Computed values

Q: What does r2SCAN with HSE06 band edges give for the V$_\text{Ag}$ defect in barium silver silicide (Ba$_2$AgSi$_3$) [Fddd, orthorhombic]?
A: The E(−1/0) - E$_{VBM}$ is 0.01 eV and the E$_{CBM}$ - E(−1/0) is 0.16 eV.

Q: What does r2SCAN+rVV10 give for C$_{16}$H$_{11}$BrCl$_2$O$_2$ [P$\bar{1}$, triclinic]?
A: The formation energy per atom is -0.10 eV per atom.

Task: estimate the PET-OMat-S (machine-learned potential) result for ordered HgS$_{0.75}$Se$_{0.125}$Te$_{0.125}$ [R3m, rhombohedral].
Answer: lowest optical phonon frequency at Γ (imaginary shown as negative) 12.99 cm^-1

Q: What does r2SCAN give for Cr$_4$GeS$_8$ [F$\bar{4}$3m, cubic] (remark: without scattering by spins)?
A: The r2SCAN-BTE κ$_l$ ∥ a at 300 K is 13.21 W/(m·K), the κ$_L$ along b at 300 K (r2SCAN, phonon BTE) is 13.21 W/(m·K), the κ$_{ph}$ ∥ c (300 K, BTE, r2SCAN) is 13.21 W/(m·K), the isotopically pure average lattice thermal conductivity at 300 K (r2SCAN, BTE) is 13.41 W/(m·K) and the highest principal lattice thermal conductivity (LTC) at 300 K from an r2SCAN phonon BTE calculation is 13.21 W/(m·K).

Task: estimate the r2SCAN result for N$_{24}$Si$_7$Sn$_5$Zn$_{12}$ [C2, monoclinic].
Answer: magnetic moment 0.00 μ_B/atom

Q: What does r2SCAN+D3(BJ)-ATM give for the K$_\text{La}$ defect in LaCu$_4$In intermetallic [F$\bar{4}$3m, cubic] (site fraction 1/4)?
A: The energy of substitution is 2.59 eV.

Task: estimate the HSE06 result for the H$_\text{i}$ defect in LN-type O$_3$TiZn.
Answer: E(0/+1) - E$_{VBM}$ 3.70 eV, E$_{CBM}$ - E(0/+1) 0.87 eV, E(−1/0) - E$_{VBM}$ 4.36 eV and E$_{CBM}$ - E(−1/0) 0.21 eV

Q: What does r2SCAN give for the (103) surface of barium scandium oxide (Ba$_4$Sc$_3$O$_{10}$) [I4/mmm, tetragonal] (top layer ScO, then O)?
A: The work function φ is 4.53 eV.

Q: What does HSE06 give for a random alloy of HfS1.259Se0.741 [P-3m1]?
A: The calculated fundamental gap including spin–orbit effects is 1.52 eV, the smallest direct gap among the calculated k-points is 2.56 eV and the calculated band gap bowing parameter is 0.21 eV.

Q: What does HSE06 give for quadruple perovskite Mn$_7$NaO$_{12}$ [Im$\bar{3}$, cubic]?
A: The calculated energy gap is 0.00 eV.

Task: estimate the r2SCAN+rVV10 result for the (001) surface of LiEuSb [Pnma] (ending in Eu over Sb).
Answer: local magnetic moment of the topmost Eu atoms 6.93 μB

Task: estimate the HSE06 result for strontium gadolinium osmium oxide (Sr$_2$GdOsO$_6$) [C2/m, monoclinic].
Answer: calculated direct band gap 2.35 eV

Q: What does r2SCAN give for NiRh3Pt [C2/m]?
A: The volume per atom is 13.5 Å³/atom.

Q: What does HSE06 give for barium neptunium technetium oxide (BaNpTcO$_6$) [P312, trigonal]?
A: The calculated direct band gap is 2.42 eV.

Task: estimate the r2SCAN result for Sr$_4$YIn$_5$ intermetallic [P4/mmm, tetragonal].
Answer: elastic tensor component C$_{11}$ 48.3 GPa, elastic tensor component C$_{12}$ 30.8 GPa, elastic tensor component C$_{13}$ 27.6 GPa, elastic tensor component C$_{33}$ 49.3 GPa, elastic tensor component C$_{44}$ 33.6 GPa and elastic tensor component C$_{66}$ 35.1 GPa

Q: What does GW (G0W0 from HSE06) give for HgCdSeS [R3m]?
A: The calculated energy gap is 1.00 eV.

Q: What does r2SCAN give for Sc4AgGa2Al [R-3m]?
A: The electric field gradient V$_{zz}$ at Al is -0.14 ×10²¹ V/m², the quadrupole asymmetry parameter for aluminum is 0.00, the Al quadrupolar coupling magnitude is 0.490 MHz and the highest-frequency Al NQR line is 0.147 MHz.

Q: What does LDA give for a sheet of nickel gallium telluride (Ni$_3$GaTe$_2$) (bilayer, 180° twist, Te on top of Ni)?
A: The DOS near E$_F$ (about ±0.2 eV) is 0.614 states/eV per atom and the binding energy per unit area between the two layers is 0.268 J m⁻².

Q: What does SCAN+rVV10 give for LaAgCuZn$_3$ intermetallic [P$\bar{6}$m2, hexagonal] (remark: doubtful: it includes the strain energy of another functional's geometry)?
A: The formation energy per atom is -0.30 eV per atom.

Task: estimate the HSE06 result for Cl$_8$H$_8$S$_8$SnZn$_7$ [P1, triclinic].
Answer: calculated direct band gap 4.24 eV and calculated fundamental gap including spin–orbit effects 4.18 eV

Task: estimate the PBEsol result for AsB$_4$P$_3$ [I$\bar{4}$2m, tetragonal].
Answer: compression modulus 162 GPa

Task: estimate the HSE06 result for ordered Cs$_{0.75}$K$_{0.25}$EuMo$_2$O$_8$ [P1, triclinic].
Answer: formation energy per atom -2.31 eV per atom

Experimentally, C10H10N4 (P-1) has a volume of 9.26 Å³/atom (203 K, diffraction).
Q: What does r2SCAN+rVV10 give for C$_{10}$H$_{10}$N$_4$ [P$\bar{1}$, triclinic]?
A: The volume per atom is 8.8 Å³/atom.

Q: What does r2SCAN give for the (001) surface of potassium molybdenum oxide (K$_2$MoO$_4$) [C2/m, monoclinic]?
A: The surface energy per unit area is 0.25 J m⁻².